First-principles data

When Ti3VRu2 (P4/mmm) is calculated with r2SCAN, the average volume per atom is 15 Å³/atom.
We ran r2SCAN+D3(BJ) on C$_5$FeO$_5$ (C2/c) (-2.4% biaxial strain in the (100) plane) and found that its average volume per atom is 15 Å³/atom. Measurements on unstrained C5FeO5 (C2/c) find a volume of 16.01 Å³/atom (diffraction).